Simulation summary

r2SCAN+rVV10 gives ZnCd3Te4 [#215] a Te vacancy formation energy E_vac at the surface of 1.60 eV.

DFT-r2SCAN predicts that Ag2Na4AsP [#38] has a vibrational free energy at 50 K of 25 meV per atom, a vibrational free energy at 100 K of 20 meV per atom, a vibrational free energy at 200 K of -3 meV per atom, a vibrational free energy at 298 K of -38 meV per atom, a vibrational free energy at 600 K of -187 meV per atom and a vibrational free energy at 1000 K of -445 meV per atom.

r2SCAN+SOC gives the point defect Si_{As} in La4Ge2As [#122] (sublattice concentration 1/4) a N(E) within ~0.4 eV of E_F of 0.672 states/eV per atom.

OFR2 predicts that the neutral point defect Ge_{i} in Ge5Si2C9 [#6] (32-atom simulation cell) has a N(E) within ~0.4 eV of E_F of 0.129 states/eV per atom.

DFT-r2SCAN predicts that the (001) surface of CaPtSn [Pnma] (ending in Ca over Pt) has an outward displacement of the outermost Ca atoms relative to the slab centre of -0.13 angstrom.

r2SCAN+U+rVV10 predicts that cobalt dioxide [#12] (remark: without LO-TO splitting) has a top zone-centre optical mode of 614 cm⁻¹.

DFT-r2SCAN predicts that perovskite-type Rh3TmB has an average volume of thulium atoms by Bader partitioning of 13.4 Å^3, an average volume of rhodium atoms by Bader partitioning of 17.1 Å^3 and an average volume of boron atoms by Bader partitioning of 6.3 Å^3.

DFT-r2SCAN gives MgCa5 [#12] a nearest-neighbour Ca–Mg distance of 3.40 angstrom and a NN Ca–Ca separation of 3.74 angstrom.

r2SCAN with spin–orbit coupling predicts that holes in HfOSe [P213] has a thermopower at 300 K for a doping level of 1e+18 cm⁻³ of 525 μV K⁻¹, a thermopower at 300 K for a doping level of 1e+19 cm⁻³ of 329 μV K⁻¹, a thermopower at 300 K for a doping level of 1e+20 cm⁻³ of 148 μV K⁻¹ and a thermopower at 300 K for a doping level of 1e+21 cm⁻³ of 41 μV K⁻¹.

DFT-PBEsol predicts that Cr2Ni [Fmmm] has a lowest zone-center optical phonon frequency (negative if imaginary) of 90.33 cm⁻¹.

DFT-r2SCAN predicts that MoY6O12 [#148] (remark: without LO-TO splitting) has a top zone-centre optical mode of 761 cm⁻¹.

DFT-r2SCAN gives Nb12Mn3Sn [Fm-3] a magnetic moment per atom of 0.27 μ_B/atom.

rVV10 gives Zr3VSe8 [R-3m] a magnetic moment per atom of 0.09 μ_B/atom.

DFT-r2SCAN predicts that Sn3InNi4Ca2 [#115] has a σ_abs/V for a small spherical nanoparticle in water at λ = 400–700 nm of 28 μm²/μm³ and a σ_abs/V for a small spherical nanoparticle in water at λ = 700–1350 nm of 6.5 μm²/μm³.

DFT-r2SCAN predicts that Ga3InZn [#107] has a principal EFG component V_zz at the Zn site of -4.03 ×10²¹ V/m², a zinc electric field gradient (EFG) asymmetry parameter of 0.02, a modulus of the zinc nuclear quadrupole coupling e²Qq/h of 11.9 MHz, a Zn NQR frequency ν_NQR (highest line) of 3.57 MHz, a principal EFG component V_zz at the In site of 3.53 ×10²¹ V/m² and an indium electric field gradient (EFG) asymmetry parameter of 0.08.

r2SCAN+rVV10 with HSE06 band edges predicts that orthorhombic Cu2GeTe3(010) deposited on monoclinic InGa3N4(010) [wurtzite (11-20)] (remark: this method failed a lab check: a barrier's change between two metals on one substrate) has a Φ_Bn of 0.55 eV and a Φ_Bp of 1.64 eV.

DFT-r2SCAN gives TlPd5Te [#123] a number of electrons in occupied 4d states per Pd atom of 9.3, a normalized first moment of the occupied Pd 4d projected density of states about E_F of -3.01 eV, a number of electrons in occupied 6s states per Tl atom of 1.3, a normalized first moment of the occupied Tl 6s projected density of states about E_F of -7.37 eV, a number of electrons in occupied 6p states per Tl atom of 1.9 and a normalized first moment of the occupied Tl 6p projected density of states about E_F of -3.80 eV.

r2SCAN+rVV10 predicts that MgKSb [#129] has a V/N of 31.4 Å³/atom. Experimentally, it has a volume of 31.65 Å³/atom (diffraction).

MACE-MPA-0 (machine-learned potential) gives Ni4Co3W [#139] a second-order elastic constant C44 of 137.0 GPa, a polycrystalline Poisson's ratio ν (Hill average) of 0.284, a polycrystalline longitudinal elastic wave velocity v_l of 5.949 km s⁻¹, an isotropic aggregate V_S of 3.268 km s⁻¹ and an elastic-constant Debye temperature T_D of 480.8 K.

DFT-r2SCAN gives shandite Tl2Rh3S2 an interband ε_2 at 3 eV of 11 and an interband ε_2 at 5 eV of 6.6.

DFT-r2SCAN predicts that Cu alloyed with N (T = 500 K) has a GB segregation free energy of -0.618 eV, a segregation energy at the most favorable site of -0.872 eV and a lattice volume expansion per solute atom of 9.884 Å^3.

DD-r2SCANH gives CsIS2O [#8] a calculated band gap of 3.13 eV.

DFT-PBEsol predicts that the (11-20) surface of CaTiSb2 [R3m] (4.0 Å film) has a VBM depth below vacuum of 4.36 eV.

DFT (LDA) predicts that a 2D slab of vanadium diselenide [#187] (4-layer slab) has a N(E) within ~0.2 eV of E_F of 0.694 states/eV per atom, a spin polarisation near the Fermi level of -18.02 % and a largest local spin magnetic moment μ_spin of 0.710 μB.